Computed values

| crystal | space group | system | theory | result | measured |
|---|---|---|---|---|---|
| Na₂BeGe₂O₆ | Fdd2, #43 | - | r2SCAN | energy above hull 0.0 meV/atom; cohesive energy 4.92 eV/atom; density 3.59 g/cm³ | - |
| YLuV2O8 | I-4m2 | - | PBEsol | elastic constant C33 317.6 GPa; elastic constant C44 46.45 GPa; Poisson's ratio (Hill average) 0.334; longitudinal speed of sound in a polycrystal 6.337 km/s; transverse speed of sound in a polycrystal 3.161 km/s; elastic Debye temperature 450.4 K | - |
| cubic cesium lead fluoride (100)/cubic rubidium bromide (100) | - | - | r²SCAN+rVV10 with HSE06 band edges | valence offset (film less substrate) 1.55 eV; conduction offset (film less substrate) -1.04 eV | - |
| Cs₂Pt₃PaO₁₂ | R3̄m, #166 | - | HSE06 | calculated gap of one spin 3.32 eV | - |
| Tb2O2Te | I4/mmm | - | HSE06 | undoped Seebeck coefficient with scattering by density of states (900 K) 466 μV/K | - |
| Ti2Ru3As2 | R3m | electrons | HSE06 with spin–orbit coupling | Seebeck coefficient at 300 K (doping 1e+18 per cm³) -474 μV/K; Seebeck coefficient at 300 K (doping 1e+19 per cm³) -282 μV/K; Seebeck coefficient at 300 K (doping 1e+20 per cm³) -146 μV/K; Seebeck coefficient at 300 K (doping 1e+21 per cm³) -57 μV/K | - |
| Tl₄Y₃NpS₈ | R3̄m, #166 | - | r²SCAN+rVV10 | largest spin moment within a sphere 3.58 μB | - |
| Ba₃Ge₄Te | I4/mcm, #140 | - | DD-r²SCANH with spin-orbit coupling | excess of the least direct gap over the band gap by DD-r2SCANH 0.00 eV | - |
| MgSnAsP | I2₁2₁2₁, #24 | antimony substituting for tin | HSE06 | transition level above valence band (+1/0) 1.46 eV; transition level below conduction band (+1/0) 0.25 eV | - |
| Gd₅Y₁₁O₂₄ | P1, #1 | - | r²SCAN and HSE06 | highest polar longitudinal frequency 619 cm-1 | - |
| K₂Tl₂Al₃Si₃O₁₂Cl | P23, #195 | - | r2SCAN | bulk modulus 87 GPa | - |
| KCaYF₆ | P6̄, #174 | - | PET-MAD-S 1.6 (machine-learned potential) | volume 13.2 Å³/atom | - |
| Sr₆PdPt | Amm2, #38 | - | r²SCAN+rVV10 | bulk modulus 21 GPa | - |
| Sr₂Cu₃O₄Cl₂ | I4/mmm, #139 | at T = 600 K | r2SCAN | lattice thermal conductivity within one 100 nm grain (a) 2.6 W/(m K); lattice thermal conductivity within one 100 nm grain (b) 2.6 W/(m K); lattice thermal conductivity within one 100 nm grain (c) 0.57 W/(m K) | - |
| MoWSe6 | C2/m | - | GAM | energy of mixing from WSe3 and MoSe3 in the Im-3 structure 0.976 meV/atom | - |
| NaZn₂GaCl₆ | C2/c, #15 | - | r²SCAN+rVV10 | electron mass (at 15° from the normal to the bc plane) 0.62 m_e; electron mass (along b) 4.1 m_e; electron mass (at 15° from c) 6.5 m_e | - |
| LuNb₂B₄ | Immm, #71 | - | anisotropic Eliashberg theory in r²SCAN | superconducting temperature by anisotropic Eliashberg theory in r2SCAN 0.0 K | - |
| SrSiO3 | Pm-3m | Mn on Si's site | r²SCAN, against HSE06's band edges | defect's acceptor level, above the valence-band top 2.29 eV; defect's deepest level, from the nearer band edge 2.29 eV | - |
| Ca₆RuGa₂ | P6̄2m, #189 | - | r2SCAN | quadrupole coupling size (Ga) 32.5 MHz; highest NQR line (Ga) 16.2 MHz | - |
| Mo₃PtS₇Te | Pm, #6 | +2.4% [100] uniaxial strain, lateral dimensions fixed | rev-vdW-DF2 | energy relative to the unstrained cell 5.126 meV/atom; uniaxial stress, positive in tension 3.532 GPa | - |
| alpha-Zr | P6₃/mmc, #194 | - | r2SCAN | volume 23.5 Å³/atom | volume 23.28 Å³/atom (diffraction) |
| Mg2C3 | Pnnm | holes | r²SCAN with spin–orbit coupling | Seebeck coefficient at 900 K (doping 1e+18 per cm³) 758 μV/K; Seebeck coefficient at 900 K (doping 1e+19 per cm³) 560 μV/K; Seebeck coefficient at 900 K (doping 1e+20 per cm³) 363 μV/K; Seebeck coefficient at 900 K (doping 1e+21 per cm³) 180 μV/K | - |
| Cu₂Ta₃S₆ | Cmc2₁, #36 | - | r2SCAN | states at the Fermi level 0.26 per eV per atom | - |
| BaAg₂SnSe₄ | Ama2, #40 | - | r²SCAN+rVV10 | mean Bader basin volume (Ag) 22.7 Å³; mean Bader basin volume (Ba) 28.0 Å³; mean Bader basin volume (Sn) 21.2 Å³; mean Bader basin volume (Se) 33.1 Å³ | - |
| Na2LiIrO4 | P2/m | - | r2SCAN | field gradient Vzz (Li) 0.057 ×10²¹ V/m²; quadrupole coupling size (Li) 0.055 MHz; highest NQR line (Li) 0.029 MHz | - |
| MgTiCu₄ | P4/mmm, #123 | - | r2SCAN | field gradient Vzz (Mg) 0.35 ×10²¹ V/m²; field gradient's asymmetry (Mg) 0.00; quadrupole coupling size (Mg) 1.67 MHz; highest NQR line (Mg) 0.500 MHz; field gradient Vzz (Ti) 1.15 ×10²¹ V/m²; field gradient's asymmetry (Ti) 0.00 | - |
| Sc₃As₂Te | P6₃/mmc, #194 | - | PBEsol with spin–orbit coupling | resistivity at 300 K (a) 14 μΩ cm; resistivity at 300 K (c) 410 μΩ cm | - |
| rhombohedral BiAlO₃ | - | - | HSE06 | calculated least direct gap 4.14 eV; calculated band gap with spin-orbit coupling 3.71 eV; calculated least direct gap with spin-orbit coupling 3.72 eV | - |
| Ba₄B₂ON₄ | Cmce, #64 | - | r2SCAN | elastic constant (C44) 38.3 GPa; elastic constant (C55) 11.6 GPa; elastic constant (C66) 6.7 GPa | - |
| TaRu₃B | Pm3̄m, #221 | - | PBEsol | lowest optical phonon at the zone centre (negative if imaginary) 89.33 cm⁻¹; electron-phonon coupling constant λ 0.203; electrons' mean free path at 300 K 13.75 nm | - |
| CaRhGa₄ | Cmcm, #63 | - | r2SCAN | calculated band gap 0.00 eV | - |
| CsBeAsO₄ | Pna2₁, #33 | - | r2SCAN | elastic constant (C44) 46.5 GPa; elastic constant (C55) 24.6 GPa; elastic constant (C66) 42.4 GPa | - |